Computed values

With r2SCAN+rVV10, we obtain for Cs3RhO3 in Cmcm a nearest neighbours (Rh–O) of 1.83 Å and a nearest neighbours (Cs–O) of 2.94 Å.

Calculations on Tl2BaSnTe4 in I-42m with G0W0 from r2SCAN (with r2SCAN's spin-orbit coupling added) yield a computed least direct gap by G0W0 with spin-orbit coupling of 1.25 eV and a computed excess of the least direct gap over the band gap by G0W0 with spin-orbit coupling of 0.21 eV.

Calculations on CaGaSbS in R3m, no. 160 with DFT-HSE06 yield a computed smallest direct gap of 1.319 eV.

With DFT-r2SCAN, we obtain for K2BaPbF6 in P2_1/c, no. 14 a quadrupole coupling size (Ba) of 34.2 MHz, a highest NQR line (Ba) of 17.1 MHz, a field gradient Vzz (Pb) of 6.56 ×10²¹ V/m² and a field gradient's asymmetry (Pb) of 0.18.

Calculations on interstitial S (S_i) in Y2ZnS4 in Pnma, no. 62 with DFT-HSE06 (remark: further charges may be stable) yield a transition level above valence band (+4/+2) of 0.26 eV, a transition level below conduction band (+4/+2) of 3.12 eV, a transition level above valence band (+2/0) of 0.51 eV, a transition level below conduction band (+2/0) of 2.87 eV, a transition level above valence band (0/-2) of 2.28 eV and a transition level below conduction band (0/-2) of 1.11 eV.

With DFT-r2SCAN, we obtain for Cd4CuO5 in I4/m, no. 87 a formation energy of -1.09 eV/atom.

Calculations on C15H16N2O3 in P-1, no. 2 with DFT-HSE06 yield a computed least direct gap of 4.19 eV and a computed band gap with spin-orbit coupling of 4.16 eV.

Calculations on a S vacancy (V_S) in Sr2P2S6 in P2_1/c, no. 14 (4e (0.36, 0.5, 0.26)) with r2SCAN with HSE06 band edges (remark: further charges may be stable) yield a zero phonon line (electron capture at charge +1) of 3.47 eV, a relaxation energy (electron capture at charge +1) of 0.83 eV, a mean phonon energy (electron capture at charge +1) of 40 meV, a lower bound on the Huang Rhys factor (electron capture at charge +1) of 20.6, a classical barrier to nonradiative capture (electron capture at charge +1) of 2.10 eV and an emission peak if radiative (electron capture at charge +1) of 2.64 eV.

With r2SCAN+rVV10, we obtain for Bi2Sn3Te6 in R-3m, no. 166 a mean Bader charge (Bi) of 0.75 e, a mean Bader charge (Sn) of 0.70 e and a mean Bader charge (Te) of -0.60 e.

Calculations on the V2RhPt3(110) surface in Pmm2, no. 25 (8.7 Å thick layer) with DFT-r2SCAN yield a computed band gap of 0.00 eV.

With DFT-r2SCAN, we obtain for LaMgAuP2 in P3m1, no. 156 a highest phonon frequency of 360 cm-1, a highest longitudinal phonon frequency at gamma of 356 cm-1, a mean phonon frequency of 178 cm-1, a Debye temperature of the mean phonon frequency of 342 K, a widest phonon gap of 12 cm-1 and a zero point energy of 33.1 meV/atom.

Calculations on Rb2CuBrCl3 in Aea2, no. 41 with r2SCAN+U+rVV10 yield a formation energy of -1.57 eV/atom.

With DFT-r2SCAN, we obtain for BaMg4Ge2 in P42/mnm a states at the Fermi level per eV per atom of its element (Ba 5d) of 0.66, a states at the Fermi level per eV per atom of its element (Ge 4s) of 0.028 and a states at the Fermi level per eV per atom of its element (Ge 4p) of 0.31.

Calculations on sulfur dioxide in Aea2, no. 41 (uniaxially strained by +1.6% along [100]) with r2SCAN+D3(BJ) yield an onset of strong absorption (10 per μm) of 3.823 eV, a reflectance at 589 nm of 7.854 %, a refractive index at 589 nm of 1.779, an extinction coefficient at 589 nm of 0.000, a refractive index at 193 nm of 1.192 and an extinction coefficient at 193 nm of 0.056. Experimentally, SO2 (Aea2) has a refractive index of 1.48 (film, at 670 nm, 85 K, two-angle laser interferometry).

Calculations on Cs2Sc2Sb2S in I4/mmm, no. 139 with r2SCAN+rVV10 yield an interband ε2 (3 eV) of 7.5 and an interband ε2 (5 eV) of 5.9.

With DFT-r2SCAN, we obtain for Mn2Co21B6 in Fm-3m, no. 225 (at 6 GPa) a volume of 9.5 Å³/atom.

With DFT-r2SCAN, we obtain for CsZnBe3F9 in P-6c2 a computed band gap of 7.17 eV.

With r2SCAN+U, we obtain for Zn2V4O9 in P-1, no. 2 a density of 5.26 g/cm³ and an energy above competing phases of 59 meV/atom.

With DFT-r2SCAN, we obtain for Ca3Al in Pnma, no. 62 a field gradient Vzz (Al) of 1.87 ×10²¹ V/m², a field gradient's asymmetry (Al) of 0.66, a quadrupole coupling size (Al) of 6.62 MHz and a highest NQR line (Al) of 1.85 MHz.

Calculations on Fe4Al13 in C2/m, no. 12 with DFT-r2SCAN yield a bulk modulus of 119 GPa.

Calculations on YAgOTe in P4/nmm with r2SCAN+SOC yield a undoped Seebeck coefficient (a, 900 K) of 566 μV/K and a undoped Seebeck coefficient (c, 900 K) of -890 μV/K.

Calculations on Sn2Te5 in C2/m with HSE06+SOC yield a undoped Seebeck coefficient (300 K) of 136 μV/K, a undoped Seebeck coefficient (600 K) of 95 μV/K and a undoped Seebeck coefficient (900 K) of 82 μV/K.

Calculations on ScLaNi4 in F-43m with PET-OMat-S (machine-learned potential) (remark: without LO-TO splitting) yield a highest zone-center phonon of 268 cm-1.

With DFT-r2SCAN, we obtain for Zr3Bi in I-4, no. 82 a magnetic moment of 0.00 μB/atom.

With DFT-r2SCAN, we obtain for SrSc2Zn9 in R-3m, no. 166 a quadrupole coupling size (Sc) of 5.54 MHz and a highest NQR line (Sc) of 1.19 MHz.

Calculations on CoTa2S6 in C2/m, no. 12 with r2SCAN+rVV10 yield a bulk modulus of 47 GPa.

Calculations on Cs2Yb2AsP in P4mm with r2SCAN+rVV10 yield a plasma frequency of 0.64 eV, a rms Fermi velocity of 1.44 ×10⁵ m/s, a resistivity times mean free path of 367 ×10⁻¹⁶ Ω m², a lowest plasma frequency of 0.48 eV, a highest plasma frequency of 0.70 eV and a resistivity times mean free path along best axis of 304 ×10⁻¹⁶ Ω m².

Calculations on positive charge carriers (holes) in yttrium niobate in P2/c, no. 13 with r2SCAN+SOC yield a Seebeck coefficient at 300 K (doping 1e+18 per cm³) of 595 μV/K, a Seebeck coefficient at 300 K (doping 1e+19 per cm³) of 397 μV/K, a Seebeck coefficient at 300 K (doping 1e+20 per cm³) of 209 μV/K and a Seebeck coefficient at 300 K (doping 1e+21 per cm³) of 82 μV/K.

Calculations on 2H-vanadium diselenide in P6_3/mmc, no. 194 with r2SCAN+SOC yield a magnetic anisotropy constant of -0.91 MJ/m³ and a magnetic anisotropy energy of -0.35 meV per magnetic atom.

With DFT-PBEsol, we obtain for GaAl2N3 in I-4m2, no. 119 (at 3 GPa) a lowest optical phonon at the zone centre (negative if imaginary) of 211.0 cm⁻¹, a mean lattice thermal conductivity at 300 K of 129.3 W/(m K), a lattice thermal conductivity across the c axis at 300 K of 154.9 W/(m K) and a mean lattice thermal conductivity at 300 K with a single isotope of each element of 135.7 W/(m K).

Calculations on Ag2Au in P-3m1 with SCAN+rVV10 yield a density of states within about 0.4 eV of the Fermi level of 0.260 states/eV per atom.

With r2SCAN+rVV10, we obtain for amorphous Zn0.35In0.33Ga0.32O1.32 (remark: a learned potential made the glass; this method failed its lab check; its conductivities tend to be low) a Allen-Feldman thermal conductivity at 300 K of 0.762 W/(m K) and a thermal diffusivity at 300 K of 0.297 mm²/s.